Computed values

compound  symmetry  case  measured  theory  remark  result
BaFNaSe  P4/nmm  -  -  DFT (PBEsol)  -  electron effective mass 0.31 m0
CdGeLi₂Se₂Te₂  Fmm2  +1% equibiaxial strain in (010)  -  r2SCAN meta-GGA  without LO-TO splitting  highest optical phonon frequency at Γ 350 cm⁻¹
elemental iron(11-20)  P6/mmm  d_slab = 3.8 Å  -  PBEsol+DMFT  -  long-time d-shell moment in the paramagnet (maximum over sites) 2.160 Bohr magnetons; maximum instantaneous local moment of a d shell 2.572 Bohr magnetons
UPd2Ga2  I4/mmm  -  -  r2SCAN meta-GGA  -  E_f -0.6 eV atom⁻¹
aluminium oxide  R-3c  Sᵢ diffusion, corundum, charge state +2  -  HSE06 hybrid DFT  -  migration barrier in all three dimensions 2.26 eV
Sc5CuSe6S2  R3m  +1% biaxial strain in the (0001) plane  -  HSE06 hybrid DFT  -  calculated lowest direct bandgap 1.961 eV; energy difference ΔE with respect to the unstrained lattice 1.400 meV per atom; half-trace of the in-plane stress tensor (compression negative) 1.015 GPa
InSe3  P1  Se vacancy, site 1a at 0.98 0.73 0.35  -  r2SCAN+rVV10 with HSE06 band edges  further charges may be stable  (+/2+) thermodynamic transition level above the valence band edge 0.09 eV; (+/2+) thermodynamic transition level below the conduction band edge 1.31 eV; (0/+) thermodynamic transition level above the valence band edge 0.27 eV; (0/+) thermodynamic transition level below the conduction band edge 1.14 eV
Lu2CI2  R-3m  -  -  r2SCAN+rVV10  -  Lu–C nearest-neighbor distance 2.51 Å; Lu–I nearest-neighbor distance 3.03 Å
HfNbSe₂Te₂  Cm  -  -  MS-PBEl  -  electronic DOS in a window of about ±0.2 eV centered on the Fermi energy 0.473 states/eV per atom
BiScO3  Pcca  -  -  r2SCAN meta-GGA  -  pressure coefficient of the band gap dE_g/dP -13.0 meV/GPa; calculated derivative of the band gap with respect to ln V 0.68 eV; calculated change in the smallest direct energy gap per unit volumetric strain 0.68 eV; hydrostatic bulk modulus 52.7 GPa
Hf₇Rh₃  P6₃mc  -  -  r2SCAN meta-GGA  -  mass density 12.83 g/cm3; E_compound − E_competing phases 51 meV per atom; E_coh per atom 6.66 eV atom⁻¹; DOS at the Fermi level 0.94 per eV per atom
CuMgZn  Imma  -  -  r2SCAN meta-GGA  -  Cu–Zn nearest-neighbor distance 2.50 Å; Mg–Cu nearest-neighbor distance 2.91 Å
Ba2In2SnBi4  C2/m  -  -  r2SCAN+rVV10  -  modulus of rigidity 14.0 GPa; Young's modulus 36.6 GPa; Poisson ratio (ν) 0.30; mass density 7.87 g/cm3; hydrostatic bulk modulus 29.7 GPa; universal anisotropy index (5G_V/GR + KV/KR − 6) 1.0
NiGaIO6  P-31c  -  -  r2SCAN meta-GGA  -  antiferromagnetic transition temperature 36 K; TMF 46 K; Curie–Weiss temperature -40 K; spin-wave bandwidth 12 meV; maximum spin wave speed c_max 7.5 km/s
ClH₂O₂Sm  Pnma  conduction-band electrons  -  r2SCAN + SOC  -  peak thermoelectric power factor per relaxation time at 300 K 4.1 ×10¹⁰ W/(m K² s); peak thermoelectric power factor per relaxation time at 600 K 10 ×10¹⁰ W/(m K² s); peak thermoelectric power factor per relaxation time at 900 K 17 ×10¹⁰ W/(m K² s)
Fe₄MoSnTi₂  P4/mmm  double counting: fixed, bands: pbesol, kelvin: 600  -  PBEsol+DMFT at 600 K with a fixed double counting, paramagnetic  -  PM-state E_gap (DMFT) 0.0 eV; ratio of the DMFT effective mass to the band mass 2.03; DMFT-calculated electronic heat capacity coefficient per f.u. 49.6 mJ/(mol K²); largest long-lived local moment along one axis in paramagnetic DMFT 0.71 Bohr magnetons; max. local √⟨m_z²⟩ (DMFT) 1.86 Bohr magnetons
zirconium silicon sulfide  P4/nmm  -  bulk modulus = 141 GPa (tetragonal PbFCl-type, high-pressure synchrotron XRD)  RPBE  -  bulk modulus B0 116 GPa
Pnma SrCO3(101) on P21/c TaON(100)  -  -  -  r2SCAN+rVV10  -  interface separation energy 1.00 J m-2; shortest nearest-neighbor distance across the interface 2.21 Å; dipole-induced potential shift at the interface -1.80 eV
AlCrMoO₆  P4₂nm  -  -  r2SCAN+U shifted to the HSE06 gap  -  calculated energy difference ΔE (absorption onset minus band gap) 0.06 eV; E_onset (direct absorption, α = 10/μm) 3.02 eV; direct absorption coefficient at 589 nm 0.00 per μm; ideal solar conversion efficiency of a 0.5 micron thick PV cell without phonon-assisted absorption 15.4 %
scandium(III) molybdate  Pbcn  vanadium-for-scandium substitution, growth conditions giving the lowest defect formation energy  -  r2SCAN with HSE06 band edges  further charges may be stable  midgap formation energy 0.08 eV
SrMgZn2  Pnma  -  -  r2SCAN meta-GGA  -  R(450 nm) 60 %; R(550 nm) 70 %; R(633 nm) 75 %; R(650 nm) 75 %
P63/mmc Mg(0001) on P-3m1 PtS2(0001)  -  -  -  r2SCAN+rVV10 with HSE06 band edges  this method failed a lab check: a barrier's change between two metals on one substrate  n-type Schottky barrier height 0.612 eV; p-type Schottky barrier height 0.588 eV
OSe₃Te  P1  -  -  HSE06 + SOC  -  relaxation-time-normalized electrical conductivity of the undoped crystal along its most conductive axis at 900 K 8.1e-05 ×10¹⁸ per Ω m s; second-largest eigenvalue of the σ/τ tensor at zero doping and 900 K 4e-05 ×10¹⁸ per Ω m s; undoped conductivity-to-relaxation-time ratio in the third most conductive principal direction at 900 K 2.4e-05 ×10¹⁸ per Ω m s
Ga₁₂NiPr₂  P4/nbm  -  -  r2SCAN meta-GGA  -  worst-axis ρ0λ 54.5 ×10⁻¹⁶ Ω m²